DFT results

Compound & Space group & System & Functional & Remark & Result & experimental value \\
\hline
CuInSn & R-3m & - & PBEsol & - & lowest optical phonon frequency at Γ (imaginary shown as negative) 44.86 cm^-1 & - \\
orthorhombic C₁₅H₁₃Cl₄N₃Zn & #44 & - & r²SCAN+rVV10 shifted to the HSE06 gap & - & absorption threshold for vertical transitions at α = 1 μm⁻¹ 3.68 eV; calculated E_onset − Eg 0.38 eV; absorption threshold for vertical transitions at α = 10 μm⁻¹ 4.02 eV; 589 nm absorption coefficient due to k-conserving transitions 0.00 per μm; ideal solar cell efficiency for a 0.5 μm thick absorber with direct absorption only 0.8 % & - \\
tetragonal CdTl₂SiTe₄ & #121 & - & r²SCAN+rVV10 & - & mass per unit volume 6.99 g/cc; energy relative to competing phases -20 meV/atom; energy of cohesion 2.96 eV per atom & density = 7.075 g/cm³ (tetragonal, X-ray density) \\
monoclinic AgSb₃S₆ & #12 & - & PET-OMAD-S (machine-learned potential) & - & lowest optical phonon frequency at Γ (imaginary shown as negative) 45.12 cm^-1 & - \\
rhombohedral HfH₂S & #160 & at a temperature of 300 K & r2SCAN & - & cutoff frequency for 50% of the phonon heat transport in 100 nm grains 110 cm^-1; cutoff frequency for 90% of the phonon heat transport in 100 nm grains 171 cm^-1 & - \\
NdB3O6 & C2/c & C on O's site, site 8f at 0.1 0.31 0.99, in the growth that favours it most & r²SCAN with HSE06 band edges & further charges may be stable & ΔEf(q = +4) with the Fermi energy at the VBM -4.49 eV; ΔEf(q = +3) with the Fermi energy at the VBM -2.75 eV; ΔEf(q = +2) with the Fermi energy at the VBM -1.64 eV; ΔEf(q = +1) with the Fermi energy at the VBM 1.18 eV; ΔEf(q = 0) with the Fermi energy at the VBM 4.25 eV; ΔEf(q = -1) with the Fermi energy at the VBM 7.38 eV & - \\
Sr2Pd3Ge & R-3m & - & PBEsol & - & ρλ perpendicular to the c-axis 21.22 10⁻¹⁶ Ω m²; (ρλ)_c 9.991 10⁻¹⁶ Ω m²; νH 0.357; polycrystalline P-wave velocity 3.976 km s⁻¹; S-wave velocity of the polycrystalline material 1.877 km s⁻¹; θD from the mean sound velocity 232.9 K & - \\
(100) monoclinic CuI₂O₆ surface & #11 & O-terminated, with I and 4 O beneath, from the bulk band edges & HSE06 & - & CBM depth below vacuum 4.90 eV & - \\
orthorhombic Y₄SiSe₃ & #65 & - & r2SCAN & - & R(450 nm) 26 %; R(550 nm) 29 %; R(633 nm) 26 %; R(650 nm) 25 % & - \\
rhombohedral CaGeB₂O₆ & #148 & Al on the Ge site (Al_{Ge}) & r²SCAN with HSE06 band edges & further charges may be stable & E(0/-) - E_VBM 1.71 eV; E_CBM - E(0/-) 4.99 eV & - \\
trigonal Ru₃Ba₆O₁₂Cl₂ & #164 & - & r2SCAN & - & separation of the two highest valence bands in the VBM spin channel 0.01 eV & - \\
monoclinic VCaBaF₇ & #14 & - & r²SCAN+U & - & n(Ba 5p) per atom summed over filled states 6.0; mean energy of the filled barium 5p states measured from the valence band edge -11.33 eV; n(V 3d) per atom summed over filled states 2.9; mean energy of the filled vanadium 3d states measured from the valence band edge -2.37 eV; n(F 2p) per atom summed over filled states 5.7; mean energy of the filled fluorine 2p states measured from the valence band edge -4.49 eV & - \\
orthorhombic MoMgO₄ & #63 & - & r2SCAN & - & V/N 13.1 Å3/atom & MoMgO4 (C2/m): volume = 13.23 Å³/atom (293 K, diffraction) \\
monoclinic C₁₀H₁₀Cl₂N₆O₂Zn & #11 & - & r²SCAN+rVV10 & - & formation energy from the elements -0.31 eV per atom & - \\
tetragonal Ti₄N₅ & #87 & - & phonons alone in PBEsol, at 300 K & - & electron mean free path at room temperature 4.9 nm & - \\
orthorhombic Al₂O₃ & #60 & Cr on the Al site (Cr_{Al}) & r²SCAN, against HSE06's band edges & - & donor ionisation energy (EC − ED) 5.61 eV; defect acceptor level above the valence band edge 5.96 eV; deepest defect level measured from the nearest band edge 1.88 eV & - \\